Computed values

crystal	space group	system	functional	volume [Å³/atom]	lab value
beta-potassium bismuth sulfide	-	-	r2SCAN	27	volume 27.18 Å³/atom (293 K, diffraction)
K2Te	Fm-3m	-	r2SCAN	46	volume 45.15 Å³/atom (diffraction)
LiTl$_{2}$	P6$_{3}$/mcm, No. 193	non-spin-polarized	r2SCAN	26	-
Sc3In	Pm-3m	-	LAK	24	Sc3In (P63/mmc): volume 23.13 Å³/atom (diffraction)